Simulation summary

Task: estimate the DFT (r2SCAN) result for tetragonal Nb4N5 (space group I4/m).
Answer: volume 11 Å³/atom
As measured, it has a volume of 11.28 Å³/atom (diffraction).

Task: estimate the DFT (r2SCAN) result for LaCoCuSi2 (space group I-4m2).
Answer: volume 17 Å³/atom

Task: estimate the MS-B86bl result for tetragonal Au4Cu3Hg (space group I4/mmm).
Answer: volume 15 Å³/atom

Q: What does DFT (LDA) give for monoclinic SnZnO2 (space group P2_1/m) (under an applied pressure of 15 GPa)?
A: The volume is 12 Å³/atom.

Q: What does DFT (r2SCAN) give for monoclinic ordered La2Se1.5S1.5 (space group Pm) (periodic 1/1 multilayer)?
A: The volume is 29 Å³/atom.

Task: estimate the r2SCAN+rVV10 result for cubic LaAu2Bi (space group Fm-3m).
Answer: volume 24 Å³/atom

Task: estimate the r2SCAN+U result for triclinic ZnVO3 (space group P-1).
Answer: volume 10 Å³/atom

Q: What does PET-OMAD-S (machine-learned potential) give for rhombohedral ZnHg3S3Se (space group R3m)?
A: The volume is 24 Å³/atom.

Q: What does r2SCAN+rVV10 give for Ba12Ga3O4 (space group Im-3)?
A: The volume is 33 Å³/atom.

Q: What does DFT (LDA) give for cubic UPt2In (space group Fm-3m) (remark: not the ground state)?
A: The volume is 19 Å³/atom.

Task: estimate the DFT (r2SCAN) result for orthorhombic SmGdCrNiSi4 (space group Pmmn).
Answer: volume 17 Å³/atom

Q: What does DFT (PBEsol) give for tetragonal Y3CoZn2 (space group P4/mmm)?
A: The volume is 20 Å³/atom.

Q: What does r2SCAN+rVV10 give for monoclinic Fr2VSeS2 (space group C2/m)?
A: The volume is 35 Å³/atom.

Q: What does DFT (r2SCAN) give for monoclinic SrHfPtAu2 (space group P2_1/m)?
A: The volume is 22 Å³/atom.

Q: What does PET-MAD-S 1.6 (machine-learned potential) give for cubic Cu3AsS4 (space group P-43m) (under biaxial strain of +2% in the (111) plane)?
A: The volume is 19 Å³/atom.
In the lab, unstrained Cu3AsS4 (Pmn21) shows a volume of 18.27 Å³/atom (diffraction).

Q: What does r2SCAN+rVV10 give for tetragonal Fr2Cu2TiS4 (space group P4_2/mcm)?
A: The volume is 25 Å³/atom.